Computed values

GdNi in Cmcm, orthorhombic was studied in DFT (PBEsol), where its formation energy per atom equals -0.4 eV atom⁻¹. Experimentally, it has a formation enthalpy of -60.6 kJ/mol (powder, direct synthesis calorimetry).
La₅Al₉ in R3̄m, rhombohedral was studied in r2SCAN meta-GGA, where its formation energy per atom equals -0.5 eV atom⁻¹.